{"compound": "CaMg30VO32", "space_group": "P4/mmm", "method": "r2SCAN+U", "net magnetic moment μ [Bohr magnetons per atom]": 0.05}
{"compound": "Zr2NiGe2", "space_group": "C2/m", "method": "DFT (r2SCAN)", "bulk modulus [GPa]": 151}
{"compound": "VH2(111)/Al5C3N(0001) stack", "method": "r2SCAN+rVV10", "minimum distance across the interface d_min [angstrom]": 1.96, "dipole potential step across the interface [eV]": 1.07}
{"compound": "LaAu2Cd2", "space_group": "Fmmm", "method": "DFT-PBEsol", "V/N [Å³/atom]": 22.7}
{"compound": "TlMnZrF7", "space_group": "Cmcm", "method": "r2SCAN+U", "energy above the convex hull [meV/atom]": 0.0, "density [g/cm^3]": 5.29, "spin-orbit-corrected formation energy per atom [eV atom⁻¹]": -3.329}
{"compound": "Tl4ZnCl6", "space_group": "Cc", "method": "r2SCAN+rVV10", "V_zz at the Zn nucleus [×10²¹ V/m²]": -0.59, "electric field gradient asymmetry η at the zinc nucleus": 0.78, "magnitude of e²qQ/h at the Zn site [MHz]": 1.75, "highest-frequency Zn NQR line [MHz]": 0.480}
{"compound": "RbHS", "space_group": "Cmcm", "system": "(100) surface, 9.8 Å film", "method": "DFT (r2SCAN)", "theoretical bandgap energy [eV]": 3.54}
{"compound": "ordered GaAs0.75P0.25", "space_group": "Cm", "method": "PET-OMAD-S (machine-learned potential)", "bulk modulus [GPa]": 67}
{"compound": "MnScCr2Se6", "space_group": "R3", "method": "DFT (r2SCAN)", "magnitude of e²qQ/h at the Sc site [MHz]": 0.347, "highest-frequency Sc NQR line [MHz]": 0.074}
{"compound": "Cu5Zn2Al", "system": "slab model of the (100) surface, thickness ≈ 7 Å, indexed as {110} in the underlying tetragonal cell, Ga substituted for the outermost Al", "method": "DFT (r2SCAN)", "remark": "doubtful", "density of states within about 0.2 eV of the Fermi energy [states/eV per atom]": 0.357}
{"compound": "LaAlSi", "space_group": "P-6m2", "method": "DFT (r2SCAN)", "unscreened Drude plasma energy [eV]": 2.38, "smallest principal Drude plasma energy ħω_p [eV]": 2.24, "lowest plasmon energy [eV]": 13.89, "−Re(ε)/Im(ε) at a wavelength of 633 nm": 0.25, "α_s (opaque sample) [%]": 45, "visible light transmission (VLT) through a 10 nm film [%]": 38, "experimental value": "LaAlSi (I41md): plasma energy = 1.49 eV (single crystal, 295 K, infrared reflectivity)"}
{"compound": "Nb2W4Mo3", "space_group": "P-3m1", "method": "DFT (r2SCAN)", "shear modulus μ [GPa]": 121, "Young's modulus E [GPa]": 316, "Poisson ratio": 0.30, "density [g/cm^3]": 13.8, "incompressibility K [GPa]": 270, "universal anisotropy index A^U": 0.20}
{"compound": "BaCu2Si", "space_group": "Pmmn", "method": "DFT (r2SCAN)", "minimum Cu–Cu interatomic distance [angstrom]": 2.43, "closest Cu–Si contact distance [angstrom]": 2.45, "closest Ba–Cu contact distance [angstrom]": 3.14}
{"compound": "TlY(BO3)2", "space_group": "R-3", "method": "DFT (r2SCAN)", "closest B–O contact distance [angstrom]": 1.38, "closest Tl–O contact distance [angstrom]": 2.27, "closest Y–O contact distance [angstrom]": 2.27}
{"compound": "HfMnSb2", "space_group": "P-3m1", "method": "DFT-PBEsol", "bulk modulus [GPa]": 75}
{"compound": "Ho4Zr3O12", "space_group": "P-1", "method": "DFT (r2SCAN)", "closest Zr–O contact distance [angstrom]": 2.06, "closest Ho–O contact distance [angstrom]": 2.20}
{"compound": "In2Se3", "space_group": "I41md", "method": "r2SCAN+rVV10 shifted to the HSE06 gap", "theoretical absorption onset energy minus bandgap [eV]": 0.04, "direct absorption onset at α = 10 μm⁻¹ [eV]": 3.42, "linear absorption coefficient (direct transitions, 589 nm) [per μm]": 0.00, "limiting efficiency of a 0.5-micrometre-thick solar cell based on the direct absorption spectrum [%]": 15.5}
{"compound": "beta-V2N", "method": "DFT (r2SCAN)", "largest phonon frequency in the Brillouin zone [cm^-1]": 672, "arithmetic mean of the phonon frequencies [cm^-1]": 382, "Debye temperature from the mean phonon frequency [K]": 734, "widest phononic band gap [cm^-1]": 162, "zero-point energy [meV/atom]": 71.1, "specific heat at constant volume at 298 K [J/(g K)]": 0.481}
{"compound": "C10H10Cl2Cr2N2O6", "space_group": "P21/c", "method": "r2SCAN+rVV10", "m_h* (5° from a) [m_e]": 7.2, "hole effective mass at 5° from the normal to the ab plane [m_e]": 13}
{"compound": "Al2CTe", "space_group": "I-42d", "method": "DFT-PBEsol", "lowest Γ-point phonon frequency excluding acoustic modes (imaginary reported as negative) [cm^-1]": 107.6}
{"compound": "La2Cu2Zn", "space_group": "C2/c", "method": "DFT (r2SCAN)", "average volume of lanthanum atoms by Bader partitioning [Å³]": 24.3, "average volume of copper atoms by Bader partitioning [Å³]": 19.7, "average volume of zinc atoms by Bader partitioning [Å³]": 22.0}
{"compound": "InGaAlAs3", "space_group": "Cc", "method": "DFT (r2SCAN)", "remark": "without LO-TO splitting", "ω_max(Γ) [cm^-1]": 355}
{"compound": "MgSiF6·6H2O", "space_group": "P21/c", "method": "r2SCAN+rVV10", "energy spacing of the two uppermost valence bands [eV]": 0.00}
{"compound": "ordered Sr0.75Ca0.25Al2", "space_group": "Cm", "system": "Zr incorporated on the Sr sublattice (Zr_Sr) (next to 12 Al, 1 Ca and 3 Sr), on 1 of 9 sublattice sites", "method": "PET-OMat-S (machine-learned potential)", "ΔE_sub [eV]": 0.19}
{"compound": "ordered Cs0.75Rb0.25Br", "space_group": "Im-3m", "method": "rev-vdW-DF2", "E_f [eV atom⁻¹]": -2.09}
{"compound": "PoO(SeO3)", "space_group": "Ima2", "method": "r2SCAN shifted to the HSE06 gap", "refractive index for 589 nm light polarised parallel to the a-axis": 2.29, "RI at 589 nm (along b)": 2.15, "refractive index at 589 nm for light polarized along c": 2.14}
{"compound": "Rb2NiPd2O6", "space_group": "C2/m", "method": "r2SCAN+U", "average electron effective mass [m_e]": 2.00}
{"compound": "ordered Hg0.75Cd0.25S", "space_group": "I-42m", "method": "HSE06 + SOC", "intrinsic thermopower at 600 K with a scattering rate proportional to the density of states [μV K⁻¹]": -644, "intrinsic thermopower at 900 K with a scattering rate proportional to the density of states [μV K⁻¹]": -414}
{"compound": "CaAl2Te4", "space_group": "Cccm", "method": "r2SCAN+rVV10", "V_zz at the Ca nucleus [×10²¹ V/m²]": 0.81, "electric field gradient asymmetry η at the calcium nucleus": 0.93, "magnitude of e²qQ/h at the Ca site [MHz]": 0.795, "highest-frequency Ca NQR line [MHz]": 0.155, "V_zz at the Al nucleus [×10²¹ V/m²]": -0.46, "electric field gradient asymmetry η at the aluminum nucleus": 0.64}
{"compound": "C3H4N3ORbS3", "space_group": "P-1", "method": "r2SCAN+rVV10", "slope of E_g versus pressure [meV/GPa]": -97.8, "theoretical volumetric deformation potential of the energy gap [eV]": 1.64, "theoretical volume deformation potential of the minimum direct band gap [eV]": 1.64, "incompressibility K [GPa]": 16.8}
{"compound": "Ta5W3", "space_group": "P4/mmm", "method": "DFT (r2SCAN)", "V/N [Å³/atom]": 17.1}
{"compound": "Au3AsSe4", "space_group": "P-43m", "method": "DFT-PBEsol", "E_f [eV atom⁻¹]": 0.12}